Simulation summary

Calculations on tetragonal CoCaGe in P4/nmm, no. 129 with r²SCAN, with faces that a learned potential relaxed and DFT didn't yield a formation energy of a 5 nm nanoparticle from MLIP-relaxed slabs (no DFT relaxation) of -0.272 eV/atom.
Calculations on TiTa2Ru5Al2 in P4/mmm with DFT (PBEsol) yield a D(E) averaged from about 0.2 eV below to about 0.2 eV above EF of 0.359 states/eV per atom, an arithmetic mean of the Voigt and Reuss shear moduli of 120.3 GPa, a Hill-averaged Young's modulus of 309.1 GPa, a c11 of 422.8 GPa, a c12 of 135.7 GPa and a c13 of 151.1 GPa.
With DFT (r2SCAN), we obtain for cubic Al12W in Im-3, no. 204 (at 600 K) (remark: metallic, and in good metals electrons carry most of the heat; by r2SCAN, their part is 31 W/(m K) at 300 K; the lattice part leaves out scattering by electrons, so may be too high) a lattice thermal conductivity κL of 2.7 W/mK, a lattice thermal conductivity κ_pure of isotopically pure material of 2.7 W/mK, a polycrystalline lattice thermal conductivity (100 nm grain size) of 2.3 W/mK, a lattice contribution to the thermal diffusivity of 1.1 mm²/s, an isochoric heat capacity per unit volume of 2.44 MJ/(m³ K) and a heat-capacity-weighted phonon–phonon linewidth in per cent of frequency of 3.2.
With r²SCAN+U, we obtain for monoclinic AuNiF6 in C2/c, no. 15 a me* of 2.10 m_0.
With r²SCAN+rVV10, we obtain for orthorhombic DySI (013) in Pmmn, no. 59 (I-terminated, with Dy, I, S, S and Dy beneath, from the bulk band edges) (remark: 4f levels left out) a surface ionization energy of 6.64 eV.
With DD-RSH-CAM, we obtain for hydrogen at an interstitial site in monoclinic NbLuO4 in P2/c, no. 13 a (+/0) charge transition level above the VBM of 4.44 eV, a (+/0) charge transition level below the CBM of 1.58 eV, a (0/-) charge transition level above the VBM of 5.03 eV and a (0/-) charge transition level below the CBM of 0.99 eV.
Calculations on P4/nmm ZrSiSe(001) on P63/mmc YCuO2(10-10) with r²SCAN+rVV10 (remark: this method failed a lab check: work of separation) yield a work of separation (WoS) of 0.961 J m-2.
With DFT (r2SCAN), we obtain for monoclinic CuBaNaO2 in P2/c, no. 13 an E_hull of 35 meV/atom, a cohesive energy per atom of 4.27 eV/atom and a mass density of 5.06 g cm⁻³.
In the lab, BaGa2B2O7 (Cmcm) shows a volume of 12.36 Å³/atom (diffraction). Calculations on BaGa2B2O7 in Cmcm with hybrid DFT (HSE06) yield an atomic volume of 12.5 Å^3/atom.
With DFT (r2SCAN), we obtain for orthorhombic Co2LaSi in Cmcm, no. 63 a net spin moment of 0.10 μB per atom.
Calculations on tetragonal RhLaSr2Ba in P4/mmm, no. 123 with DFT (r2SCAN) yield an absorptive part of the interband relative permittivity at 0.5 eV of 49, an absorptive part of the interband relative permittivity at 0.75 eV of 33, an absorptive part of the interband relative permittivity at 1 eV of 22, an absorptive part of the interband relative permittivity at 1.25 eV of 17, an absorptive part of the interband relative permittivity at 1.5 eV of 13 and an absorptive part of the interband relative permittivity at 2 eV of 12.
Calculations on rhombohedral CuRh3 in R-3m, no. 166 (spin-orbit: if heavy) with anisotropic Eliashberg theory in r²SCAN yield an anisotropic Eliashberg Tc (r2SCAN, with any spin-orbit correction) of 0.6 K.
With DFT (r2SCAN), we obtain for BaB2C2 in P4/mbm a Ba 5d contribution to N(EF) in states per eV per Ba atom of 0.041, a B 2p contribution to N(EF) in states per eV per B atom of 0.015 and a C 2p contribution to N(EF) in states per eV per C atom of 0.069.
Calculations on monoclinic UYSr2O6 in P21/c, no. 14 with r²SCAN+U shifted to the HSE06 gap yield a RI at 589 nm (46° from the c axis) of 1.96, an index of refraction along b at a wavelength of 589 nm of 1.97 and a refractive index n at 11° from [100] (λ = 589 nm) of 1.98.
With LDA+U, we obtain for Cu3VSe3Te in R3m (remark: doubtful) a relative permittivity εr (electronic contribution, averaged over directions) of 8.528 and an orientationally averaged refractive index in the long-wavelength limit of 2.920.
Calculations on monoclinic Ag2SiSe3 in P21/c, no. 14 (-3.6% uniaxial strain along [010], other dimensions held) with PET-OMat-S (machine-learned potential) yield a lowest zone-center optical phonon frequency (negative if imaginary) of 18.34 cm^-1.
Calculations on monoclinic TmSr2SbO6 (10-1) in P21/c, no. 14 (O-terminated, with O and O beneath) with DFT (r2SCAN) yield a surface energy of 1.45 J m-2.
With DFT (r2SCAN), we obtain for orthorhombic PtIr5Ti2 in Pbam, no. 55 a DOS at the Fermi level of 0.48 per eV per atom.
Calculations on tetragonal Ti5Si4 in P41212, no. 92 (at 600 K) with DFT (r2SCAN) yield a median free path of the heat carriers of 24 nm, a median group speed of heat-conducting phonon modes of 4.5 km s⁻¹ and a median phonon lifetime (heat-carrying modes) of 5.3 ps.
Calculations on tetragonal PdCs3Cl5 in P4/mbm, no. 127 with r²SCAN+rVV10 yield a me* along c of 7.7 m_0.
With DFT (r2SCAN), we obtain for cubic MnMo3 in Pm-3n, no. 223 a largest magnetic moment from the spin density integrated over an atomic sphere of 3.13 μB and an altermagnetic stabilisation energy, min E_other − min EAM of -46 meV per magnetic atom.
With DFT (r2SCAN), we obtain for tetragonal Au2CuPd in P4/mmm, no. 123 a ratio of absorption cross-section to particle volume for a small sphere suspended in water at wavelengths of 400 to 700 nm of 20 μm²/μm³ and a ratio of absorption cross-section to particle volume for a small sphere suspended in water at wavelengths of 700 to 1350 nm of 5.7 μm²/μm³.
Calculations on orthorhombic Ag3Cu5Pd in Imm2, no. 44 with DFT (r2SCAN) yield a mass density of 9.932 g cm⁻³, a mean nearest-neighbour (NN) spacing of 2.608 Å, a cell length a of 3.633 Å, a cell parameter along the b axis of 8.229 Å, a unit cell dimension c of 8.364 Å and a mean nearest-neighbour (NN) distance of copper for a coordination number of 12 of 2.691 Å.
With PBEsol+DMFT, we obtain for Mn2Rh2Co2AlGa in P-4m2 (1 + 1 superlattice) a calculated VBM–CBM gap of 0.00 eV.
With DFT (LDA), we obtain for orthorhombic Al5Au3 in Pmmm, no. 47 a D(E) averaged from about 0.2 eV below to about 0.2 eV above EF of 0.332 states/eV per atom.
With DFT (r2SCAN), we obtain for hexagonal Co3HoB2 in P6/mmm, no. 191 a single-crystal elastic constant C11 of 410 GPa, a single-crystal elastic constant C12 of 101 GPa, a single-crystal elastic constant C13 of 136 GPa, a single-crystal elastic constant C33 of 346 GPa and a single-crystal elastic constant C44 of 148 GPa.
Calculations on monoclinic Al2O3 (100) on a single-layer WSe2 substrate with r²SCAN+rVV10 (remark: an idealized interface; this method failed its lab check) yield a reciprocal of the frozen-ion interface capacitance per unit area of 8.9 m²/F and an added EOT (electronic response only) of 3.1 Å.
With DFT (r2SCAN), we obtain for Li4HfIrO6 in C2 an E_hull of 42 meV/atom, a cohesive energy per atom of 5.31 eV/atom, a mass density of 7.23 g cm⁻³, a formation energy with SOC of -2.252 eV/atom and a cohesive energy per atom with spin-orbit coupling (SOC) of 5.23 eV/atom.
Calculations on tetragonal CuNaSe in P4/nmm, no. 129 with DFT (r2SCAN) yield a Frohlich constant for electrons of 0.625, an electron polaron binding energy of 14 meV, an effective mass of the electron polaron of 0.13 m_0, an αh of 1.59, a binding energy of the hole polaron of 35 meV and a hole polaron effective mass of 0.96 m_0.
Calculations on an arsenic monovacancy in orthorhombic Sr3As4 in Fdd2, no. 43 (site 16b at 0.09 0.33 0.48) with r²SCAN+rVV10 with HSE06 band edges (remark: further charges may be stable) yield a (+/0) charge transition level above the VBM of 1.12 eV and a (+/0) charge transition level below the CBM of 0.02 eV.
With MACE-MPA-0 (machine-learned potential), we obtain for Cs2CdTiO4 in I-4 an arithmetic mean of the Voigt and Reuss shear moduli of 5.31 GPa, a Hill-averaged Young's modulus of 15.20 GPa, a c11 of 76.64 GPa, a c12 of 21.09 GPa, a c13 of 34.20 GPa and a c33 of 33.48 GPa.
With BEEF-vdW, we obtain for Sc substituting for Ca in Ca2Pd6As3 in P31m (1 in 6) a ΔE_sub of 0.56 eV.